First-principles data

formula, symmetry, theory, result, expt.
FeSbO4, Cmmm, "r2SCAN+U, with HSE06's ε∞", "highest vibration at Γ, with the longitudinal shift 794 cm⁻¹", -
Ta2VTe6, C2/m, r2SCAN+rVV10, net magnetic moment 0.0 μB/atom, -
CuPCl, "R3̄m, No. 166", r2SCAN + spin-orbit coupling, valence spin splitting 0.00 meV; valence spin splitting coefficient α 0.00 eV Å; conduction spin splitting 0.00 meV; conduction spin splitting coefficient α 0.00 eV Å, -
NaCl-type scandium phosphide, -, PET-OMAD-S (machine-learned potential), volume 18 Å³/atom, volume 18.74 Å³/atom (diffraction)